Simulation summary

r²SCAN gives Fe$_{17}$Er$_{2}$C$_{3}$ (space group R-3m, No. 166) an electrons per atom (filled shells, Er 5d) of 2.3, a band centre from the Fermi level (filled shells, Er 5d) of -2.85 eV, an electrons per atom (filled shells, Fe 3d) of 6.7, a band centre from the Fermi level (filled shells, Fe 3d) of -2.64 eV, an electrons per atom (filled shells, C 2p) of 3.5 and a band centre from the Fermi level (filled shells, C 2p) of -4.58 eV.
LDA predicts that Cs3RbPd2H4 (space group Amm2) has a volume of 23.2 Å³ per atom.
r²SCAN gives Al$_{7}$ZnAg$_{4}$ (space group P-3m1, No. 164) a field gradient Vzz (Zn) of -4.87 ×10²¹ V/m², a field gradient's asymmetry (Zn) of 0.00, a quadrupole coupling size (Zn) of 14.4 MHz and a highest NQR line (Zn) of 4.31 MHz.
GGA-PBEsol gives V$_{2}$Ti$_{4}$MgLiN$_{8}$ (space group C222, No. 21) a shear modulus of 195 GPa and a Young's modulus of 472 GPa.
LAK gives MoTiSeTe$_{3}$ (space group P-6m2, No. 187) a density of states within about 0.4 eV of the Fermi level of 0.422 states/eV per atom.
HSE06 predicts that ZrNbN (space group P4/nmm) has a density of states within about 0.2 eV of the Fermi level of 0.323 states/eV per atom, a shear modulus (Hill average) of 116.2 GPa, a Young's modulus (Hill average) of 296.6 GPa, an elastic constant C11 of 347.4 GPa, an elastic constant C12 of 135.5 GPa and an elastic constant C13 of 150.8 GPa.
r2SCAN+rVV10 predicts that C$_{28}$H$_{32}$B$_{2}$N$_{8}$O$_{2}$S$_{4}$U (space group P-1, No. 2) has an electrons per atom (filled shells, N 2p) of 3.3, a band centre from the valence band top (filled shells, N 2p) of -6.07 eV, an electrons per atom (filled shells, H 1s) of 0.7, a band centre from the valence band top (filled shells, H 1s) of -5.92 eV, an electrons per atom (filled shells, U 6d) of 2.0 and a band centre from the valence band top (filled shells, U 6d) of -3.68 eV.
vdW-DF-cx gives Au$_{11}$PtSr (space group P-1, No. 2) a density of states within about 0.4 eV of the Fermi level of 0.284 states/eV per atom.
r²SCAN gives InKAs$_{2}$O$_{7}$ (space group P-1, No. 2) an elastic constant (C44) of 21.9 GPa, an elastic constant (C55) of 40.0 GPa, an elastic constant (C66) of 22.1 GPa, an elastic constant (C14) of 3.7 GPa, an elastic constant (C15) of -3.7 GPa and an elastic constant (C16) of -1.0 GPa.
GGA-PBEsol predicts that Al$_{2}$TaTi$_{3}$C$_{2}$ (space group P-3m1, No. 164) has an energy of formation of -0.72 eV per atom.
r2SCAN+rVV10 predicts that Nb$_{2}$CuSe$_{4}$S$_{2}$ (space group C2/m, No. 12) has an elastic constant (C11) of 39.2 GPa, an elastic constant (C12) of 11.8 GPa, an elastic constant (C13) of 21.7 GPa, an elastic constant (C22) of 163 GPa, an elastic constant (C23) of 26.8 GPa and an elastic constant (C33) of 127 GPa.
r²SCAN gives Mn$_{2}$LaSi (space group R3m, No. 160) a Curie Weiss temperature of -2290 K.
r²SCAN predicts that W$_{2}$BiErO$_{9}$ (space group Pnma, No. 62) has a mean Bader charge (Er) of 2.32 e, a mean Bader charge (Bi) of 2.00 e, a mean Bader charge (W) of 3.09 e and a mean Bader charge (O) of -1.17 e.
GGA-PBEsol predicts that NaInTe2 (space group P-3m1) (remark: doubtful) has a static permittivity of 21.0.
GGA-PBEsol gives Zn$_{3}$BeS$_{4}$ (space group P-43m, No. 215) a static permittivity of 8.6.
DD-RSH-CAM gives N on the O site in MoNdO$_{4}$Br (space group P-1, No. 2) (Wyckoff 2i, at 0.19 0.43 0.7 in direct coordinates) (remark: further charges may be stable; 4f levels left out) a transition level above valence band (+1/0) of 0.68 eV, a transition level below conduction band (+1/0) of 3.63 eV, a transition level above valence band (0/-1) of 1.13 eV and a transition level below conduction band (0/-1) of 3.17 eV.
r2SCAN+rVV10 shifted to the HSE06 gap predicts that PtGeS$_{4}$ (space group C2/m, No. 12) has a refractive index at 589 nm (at 32° from a) of 3.35, a refractive index at 589 nm (at 21° from c) of 3.77 and a refractive index at 589 nm (along b) of 3.88.
r²SCAN predicts that the (101) CuMn$_{3}$Ca$_{2}$Ge$_{4}$ surface (space group P-4m2, No. 115) (terminated by 2 Ca over MnCu) has a work function of 2.27 eV.
r²SCAN predicts that dimolybdenum carbide (space group Pbcn, No. 60) has a wavelength (dip in reflectance) of 630 nm and a reflectance (dip in reflectance) of 55 %.
r2SCAN+rVV10 gives C$_{8}$H$_{28}$Cl$_{8}$N$_{4}$O$_{2}$Sn (space group P-1, No. 2) a field gradient Vzz (Sn) of -1.05 ×10²¹ V/m², a field gradient's asymmetry (Sn) of 0.72, a field gradient Vzz (O) of -13.8 ×10²¹ V/m², a field gradient's asymmetry (O) of 0.82, a quadrupole coupling size (O) of 8.55 MHz and a highest NQR line (O) of 2.33 MHz.
r²SCAN gives Sr8AlRh3O16 (space group I-42m) a volume of 13.4 Å³ per atom.
r²SCAN gives Hf2ZrCu6 (space group P6/mmm) an interband ε2 (3 eV) of 12 and an interband ε2 (5 eV) of 5.8.
Measurements on Sc2CaS4 (Pnma) find a volume of 20.63 Å³/atom (diffraction). r2SCAN+rVV10 predicts that Sc$_{2}$CaS$_{4}$ (space group Pnma, No. 62) has a volume of 20.5 Å³ per atom.
r²SCAN predicts that Mg$_{19}$Sr$_{5}$Si$_{12}$ (space group P-62m, No. 189) has a resistivity times mean free path along worst axis of 563 ×10⁻¹⁶ Ω m².